Calculated properties

Within r2SCAN+rVV10, RhTa3S6 [P6322, #182] is found to have a modulus of elasticity in shear of 80 GPa and a Young's modulus of 195 GPa.

Within PBEsol, BaRh2AsP [I4mm, #107] is found to have a ΔH_f of -0.95 eV/atom.

Within HSE06, the (010) surface of Lu2O2(O2) [C2/m] (ending in LuO2 over LuO2, from the bulk band edges) is found to have a surface electron affinity χ of -0.22 eV.

Within r2SCAN+rVV10, RbNaSe [P4/nmm, #129] is found to have a modulus of elasticity in shear of 11.4 GPa, a Young's modulus of 29.4 GPa, a Poisson's ratio σ of 0.29, a density of 3.42 g/cm3, a B of 22.9 GPa and a universal anisotropic index of 0.50.

Within PBEsol, magnesium oxide [P3m1, #156] (on the lattice of ZnO) is found to have a computed band-gap energy of 3.54 eV. Experiment gives unstrained MgO (Fm-3m) a band gap of 7.8 eV.

Within WC, LaY2Cd [P4/mmm, #123] is found to have a density of states N(E) averaged over approximately E_F ± 0.2 eV of 1.444 states/eV per atom and an average Fermi velocity of 2.404 10⁵ m/s.

Ruthenium-99 Mössbauer spectra of Sc2MnRu5Si2 [P4/mbm, #127] was studied in r²SCAN, where its average isomer shift relative to Ru metal equals -0.27 mm/s.

Within LAK, zircon-type gadolinium vanadate is found to have a bulk elastic modulus of 134 GPa. As measured, it has a bulk modulus of 114.6 GPa (powder, ultrasonic measurements).

PuBr2Cl6 [C2/c, #15] was studied in r2SCAN+rVV10, where its volume equals 31.3 Å3/atom.

Within r²SCAN, Sc2Ir3Ge [R-3m, #166] is found to have a mean Bader charge on scandium atoms of 1.64 e, a mean Bader charge on iridium atoms of -1.19 e and a mean Bader charge on germanium atoms of 0.31 e.

Within r2SCAN+rVV10, CdTe(110) on top of CuInS2(110) is found to have a work per unit area to separate the interface into two free surfaces of 0.404 J/m2, a shortest nearest-neighbor distance across the interface of 2.59 Å and an interface dipole of -0.515 eV.

Within r²SCAN, Ag4Al3 [Cm, #8] is found to have a resistivity–mean free path product along the worst axis of 15.4 ×10⁻¹⁶ Ω m².

Within r²SCAN, KTbP4O12 [P21, #4] is found to have an effective mass of electrons of 0.55 m₀.

Within r²SCAN, the Sc(Hf)–N(O) pair in monoclinic hafnium oxide [P21/c, #14] is found to have a metastable (+/0) level relative to the valence band maximum of 1.47 eV, a metastable (0/-) level relative to the valence band maximum of 1.22 eV and a metastable (-/2-) level relative to the valence band maximum of 1.30 eV.

SrTaIr [P4/nmm, #129] was studied in r²SCAN, where its density of states at the Fermi energy including spin-orbit interaction equals 0.69 per eV per atom.

MgCo6As3P [Amm2] was studied in r²SCAN, where its resistivity–mean free path product along the worst axis equals 302 ×10⁻¹⁶ Ω m².

Within HSE06, Mg2GaF7 [P42/mnm, #136] is found to have a computed minimum direct band gap of 8.50 eV.

SrCo5P3 [Cmcm, #63] was studied in r²SCAN, where its mean Bader charge on strontium atoms equals 1.37 e, its mean Bader charge on cobalt atoms equals 0.12 e and its mean Bader charge on phosphorus atoms equals -0.66 e.

Within r2SCAN+rVV10 with HSE06 band edges, C2/m Ga2O3(100) on P-4m2 Ga2AsP(100) [zincblende (110)] is found to have a ΔE_v (Ga2O3 relative to Ga2AsP) of -2.89 eV and a ΔE_c (Ga2O3 relative to Ga2AsP) of -0.485 eV.

Within HSE06, ErPdAsP [P4/nmm] is found to have a net magnetization of 0.57 μB per atom.

Na2ThBr6 [Pnnm, #58] was studied in r2SCAN+rVV10 shifted to the HSE06 gap, where its static index of refraction (electronic only) equals 1.78, its electronic dielectric constant equals 3.15, its refractive index at a wavelength of 589 nm equals 1.81, its long-wavelength birefringence equals 0.021, its optical birefringence at 589 nm equals 0.022 and its reciprocal dispersive power equals 32.

Within r²SCAN, Tb4ZrAl15 [R-3m, #166] is found to have a volume of 18.7 Å3/atom.

Within HSE06, the (100) surface of In3Al2P3As2 [Imm2, #44] (6.1 Å film) is found to have a surface energy per unit area of 0.76 J/m2.

YRh3C [Pm-3m, #221] was studied in r²SCAN, where its critical temperature for superconductivity with Coulomb parameter μ* = 0.10 equals 0.00 K and its critical temperature for superconductivity with Coulomb parameter μ* = 0.16 equals 0.00 K.

Within r²SCAN, Pd2RuSe2 [Ibam, #72] is found to have a ΔH_f of -0.27 eV/atom.

C6H15SSb [P31c, #159] was studied in r2SCAN+rVV10, where its hole effective mass m_h* in the (001) plane equals 27 m₀ and its effective hole mass along the crystallographic c axis equals 15 m₀.

half-Heusler HfNiSi (temperature: 300) was studied in Boltzmann equation in r2SCAN, where its directionally averaged lattice contribution to the thermal conductivity at room temperature (DFT, r2SCAN) equals 30.0 W/m-K, its minimum principal component of κ_ph(300 K) from the BTE at the r²SCAN level equals 29.96 W/m-K, its κ_ph anisotropy ratio (max/min, 300 K, r2SCAN-BTE) equals 1.00, its average relative linewidth ⟨Γ/ω⟩ at room temperature from the r2SCAN phonon Boltzmann equation equals 0.46 % and its relative coherence contribution to the lattice thermal conductivity at room temperature (BTE, r2SCAN) equals 0.13 %.

Within r²SCAN, Ti4AuSiN2 [P-6m2, #187] is found to have a Re(ε) at 633 nm of 0.33 and an imaginary permittivity ε″ at 633 nm of 18.

Within r²SCAN, ScZr3C2Te2 [P3m1] is found to have a V_zz(Sc) of 1.04 ×10²¹ V/m², an asymmetry parameter η of the Sc EFG tensor of 0.00, a size of the Sc NMR quadrupolar coupling C_Q of 5.51 MHz and a maximum scandium nuclear quadrupole resonance (NQR) frequency of 1.18 MHz.

Within r2SCAN+rVV10, TiNbCo2Cu [Ama2] is found to have a ΔH_f of -0.05 eV/atom.

CsAuBrCl2 [I4/mmm, #139] was studied in r2SCAN + SOC, where its energy separation of the spin-split valence bands equals 0.00 meV, its valence-band spin-splitting coefficient α equals 0.00 eV Å, its conduction-electron spin splitting equals 0.00 meV and its conduction-band spin-splitting coefficient α equals 0.00 eV Å.

Within r2SCAN + SOC, CrTiVSe4 [Cm, #8] is found to have a magnetocrystalline anisotropy constant of 0.19 MJ/m³ and a MAE of 0.055 meV per magnetic atom.